Calculated properties

compound, symmetry, system, functional, remark, result, measured
ordered In0.75Ga0.25Se, Pm, "isolated sheet, layer count 2", MACE-MPA-0+D3(BJ) (machine-learned potential), -, cleavage energy 0.27 J m⁻², -
δ-Ni2Al3, -, "[0001] axis strained by +3%, remaining dimensions unchanged", PBEsol, -, "bulk resistivity × MFP, c direction 19.91 10⁻¹⁶ Ω m²; uniaxial normal stress (compression negative) 8.320 GPa", -
rutile SnO2, P42/mnm, +1% uniaxial strain along [001], HSE06@PBE, -, "calculated direct gap E_g,dir 2.652 eV", SnO2 (P42/mnm): band gap 3.5 eV (n-type electrode)
cristobalite-type boron phosphate, -, under biaxial strain of +1.5% in the (001) plane, PBEsol, -, bulk modulus B_0 54 GPa, "BPO4 (I-4): bulk modulus 56 GPa (powder, high-pressure X-ray diffraction)"
half-Heusler CdLiSb, -, -, HSE06+D3, -, total magnetic moment per atom 0.00 μ_B/atom, -
scheelite-type silver perrhenate, -, -, CHGNet 0.3.0 (machine-learned potential), doubtful: it relaxed to a cell whose proportions differ from the given one's by over 8%, volume per atom 15.7 Å^3/atom, "volume 14.18 Å³/atom (297 K, diffraction)"
Y2FeSnO7, Imma, "double counting: following, kelvin: 1200", PBEsol+DMFT at 1200 K, -, "smaller of the magnetic-ion shares of the valence and conduction band edge states in DMFT, taken as 0 when no gap exists or a wide band sets it 0.0 %", -
CrLi3H2O2, I4/mmm, "double counting: following, kelvin: 600", "PBEsol+DMFT at 600 K, paramagnetic", -, DMFT bandgap E_g in the PM phase 2.2 eV; largest dynamically screened local magnetic moment along a single axis in the paramagnetic phase (DMFT) 3.0 μB; largest DMFT instantaneous on-site magnetic moment (z component) 3.15 μB, -
LiSrAuBiAs, P4/nmm, -, PBE, -, total magnetic moment per atom 0.00 μ_B/atom, -
ordered Sc0.5In0.5N, R3m, -, PET-OMat-S (machine-learned potential), -, modulus of rigidity (Hill average) 47.65 GPa; Hill Young's modulus E_H 127.1 GPa; C11 211.7 GPa; C12 97.02 GPa; C13 78.26 GPa; C33 214.3 GPa, -
Nb3LiK4O10, Cm, -, r2SCAN, -, volume per atom 14.6 Å^3/atom, -
TaKSe2, P63/mmc, -, r2SCAN, -, calculated density 6.94 g/cm^3; E_coh 4.55 eV atom⁻¹, -